[measured] CuBH9C5NCl3O3 (Cc, 92 atoms per cell, 100 K, diffraction): volume of the unit cell = 1047 Å³, or 11.38 Å³ per atom
[measured] Pd (fcc, Fm-3m, 4 atoms per cell): volume of the unit cell = 58.37 Å³, or 14.59 Å³ per atom
[measured] SmTlW2O8 (C2/c, Z = 4, diffraction): volume of the unit cell = 663.3 Å³, or 13.82 Å³ per atom
[measured] SrSiN2 (P21/c, 16 atoms per cell, diffraction): volume of the unit cell = 221 Å³, or 13.81 Å³ per atom
[measured] Tl (alpha, hcp, P63/mmc, 2 atoms per cell, 293 K): volume of the unit cell = 57.22 Å³, or 28.61 Å³ per atom
[measured] Ca3MnCoO6 (R-3c, hexagonal axes, 66 atoms per cell, diffraction): volume of the unit cell = 764.1 Å³, or 11.58 Å³ per atom
[measured] SrGe (Cmcm, Z = 4, diffraction): volume of the unit cell = 227.7 Å³, or 28.46 Å³ per atom
[measured] Ca2NiN2 (I4/mmm, Z = 2, 297 K, diffraction): volume of the unit cell = 155.6 Å³, or 15.56 Å³ per atom